Computed values

formula; space group; case; theory; remark; result; experimental value
hexagonal YZrNi4Al2; P-6m2, #187; -; WC; -; average DOS within approximately ±0.2 eV of the Fermi level 0.720 states/eV per atom; -
Ca2LaSbO6; P21/c; (001) surface, 12.3 Å film; r2SCAN+D4; doubtful: the cells may differ in a second way, such as a distortion that only some of them made, so their differences needn't come from the stated change; CBM depth below vacuum 1.20 eV; -
tetragonal ordered Sr0.5Ca0.5RuSi; P4mm, #99; -; HSEsol; -; volume per atom 21.1 Å^3/atom; -
hexagonal Zr3GaC2; P6_3/mmc, #194; -; r²SCAN; -; "second-order elastic constant C11 333 GPa; second-order elastic constant C12 81.3 GPa; second-order elastic constant C13 77.4 GPa; second-order elastic constant C33 265 GPa; second-order elastic constant C44 103 GPa"; -
hexagonal Cd3PdGa3Sn2; P-62m, #189; -; PBEsol+SOC; doubtful; average DOS within approximately ±0.2 eV of the Fermi level 0.386 states/eV per atom; -
beta-cadmium oxalate; -; -; HSE06; -; calculated energy band gap 5.09 eV; -
wurtzite beryllium oxide; P6_3mc, #186; O-site F paired with Be-site Li; HSE06; -; "complex binding energy for p-type limit, EF = Ev (positive means attraction) 0.49 eV; complex binding energy for EF = Ev + Eg/2 (positive means attraction) 1.24 eV; complex binding energy for neutral pair from neutral constituents (positive means attraction) 8.58 eV"; -
orthorhombic K2NbO2F3; Pnma, #62; -; r²SCAN; -; m*h,b 4.1 mₑ; -
SrGe2; R-3m; (11-20) surface, 8.2 Å film; LDA; doubtful: the gap is so narrow that the bands may be crossed or inverted; calculated energy band gap 0.05 eV; -
monoclinic LiBiTe2O8; C2/c, #15; -; r²SCAN; -; bulk modulus K 88 GPa; -
rhombohedral PbSrSbBr; R3m, #160; -; SCAN; -; effective mass of electrons 0.23 mₑ; -
monoclinic lanthanum scandate; P2_1/m, #11; -; GGA-PBEsol; -; "wavenumber of the lowest-lying optical phonon at the Brillouin zone centre (negative if imaginary) 104.0 cm^-1; mean high-frequency relative permittivity 4.235; average κL at 300 K 5.689 W/m-K; average lattice thermal conductivity of the isotopically pure crystal at 300 K 5.691 W/m-K; mean long-wavelength refractive index 2.058"; LaScO3 (Pnma): refractive index = 2.11 (film, ellipsometry at 400 nm)
LiH3As2O7; C2/m; electrons; HSE06 with spin–orbit coupling; -; "S (900 K, doping 1e+18 cm⁻³) -558 μV/K; S (900 K, doping 1e+19 cm⁻³) -361 μV/K; S (900 K, doping 1e+20 cm⁻³) -176 μV/K"; -
SrMg3SiN4; I41/a; Si on Mg's site, site 16f at 0.03 0.4 0.06, in the growth that favours it most; r2SCAN with HSE06 band edges; -; formation energy for EF in the middle of the band gap 0.64 eV; -
F-43m ZnSe(111)A with a R-3m KErS2(0001) overlayer, coincidence cell 2; -; -; r2SCAN+rVV10; -; "ideal work of separation (W_sep) 0.344 J m⁻²; minimum interfacial distance 3.21 Å; interfacial dipole -1.73 eV"; -
triclinic C10H4F4O2; P-1, #2; -; r2SCAN+rVV10; -; ΔE(VB1–VB2) 0.03 eV; -
CuAl5S8 thiospinel; -; -; r²SCAN; -; "shear modulus 50.6 GPa; E-modulus 130 GPa; ν 0.28; calculated density 3.06 g cm⁻³; hydrostatic bulk modulus 97.7 GPa; universal anisotropic index 0.99"; Cu0.5Al2.5S4 (alloy, spinel, Fd-3m): density = 3.06 g/cm³ (X-ray density)
α-zinc silicate; -; Zn-site Sb (site 2 of 2), 1 out of 12; HISS; doubtful: differences from other cells or methods may come from unequal k-meshes, smearings or other settings; largest single-site spin moment (m_max) 0.174 Bohr magnetons; -
trigonal Sn6Ge5Si; P3m1, #156; -; SevenNet-l3i5 (machine-learned potential); -; E_f 0.07 eV per atom; -
orthorhombic NbSbO4; Pnna, #52; -; r2SCAN shifted to the HSE06 gap; -; "threshold energy for direct absorption of 1 per micrometer 3.81 eV; calculated absorption onset energy minus bandgap 0.25 eV; threshold energy for direct absorption of 10 per micrometer 4.05 eV; α_dir(589 nm) 0.00 per μm; limiting efficiency of a 0.5-micrometre-thick solar cell based on the direct absorption spectrum 0.3 %"; -
monoclinic Zn17RhW18N36(111) surface; C2/m, #12; -; r²SCAN; perhaps lowered by a distortion; E_surf 2.06 J m⁻²; -
cubic Cu4Al; P2_13, #198; biaxially strained by -1% in the (110) plane; EAM (force field); -; volume per atom 13.1 Å^3/atom; -
orthorhombic NiAg5; Cmmm, #65; biaxially strained by +0.75% in the (001) plane; MACE-MPA-0 (machine-learned potential); -; wavenumber of the lowest-lying optical phonon at the Brillouin zone centre (negative if imaginary) 82.98 cm^-1; -
monoclinic ordered Rb0.4Na0.6Br; C2/m, #12; neutral missing Br atom (next to 4 Na), 30-site supercell; HSE06; -; "calculated widest band gap in the vicinity of the Fermi level 3.764 eV; calculated HOMO-LUMO energy gap ΔEHL 0.617 eV; total spin moment ms of the cell 1 Bohr magnetons; largest single-site spin moment (m_max) 0.055 Bohr magnetons"; -
tetragonal Y2ScAlN; P4/mmm, #123; -; r²SCAN; -; "unscreened plasma energy of the conduction electrons 3.13 eV; lowest plasmon energy ħω_pl 0.67 eV; interband transition threshold 0.70 eV; extent of the optically clear region above the plasmon energy 0.03 eV; fraction of incident sunlight absorbed by an opaque specimen 51 %; daylight transmittance of a 10 nm film 20 %"; -
tetragonal Y2Pt4GaGe3; P-4m2, #115; -; r²SCAN; -; resistivity–mean free path product along the worst axis 27.6 ×10⁻¹⁶ Ω m²; -
tetragonal Ni4Pt(101) surface; I4/m, #87; -; r²SCAN; -; work function φ 4.50 eV; -
cubic AlCr2Se4; Fd-3m, #227; -; r²SCAN; -; "first-neighbor distance r(Al–Se) 2.43 Å; first-neighbor distance r(Cr–Se) 2.58 Å"; -
tetragonal ordered Sr0.8Ca0.2O; I4/m, #87; temperature: 450; r²SCAN; -; lattice thermal conductivity along the c axis at 450 K (BTE, r2SCAN) 4.22 W/m-K; -
V6Ga2N; P-3m1; -; r²SCAN; -; E_f -0.56 eV per atom; -
monoclinic NaCa3AlAs2Se2; C2/c, #15; -; r2SCAN+rVV10; -; bulk modulus K 51 GPa; -
trigonal BiPdSnO6; P-31c, #163; -; r²SCAN; -; bulk modulus K 149 GPa; -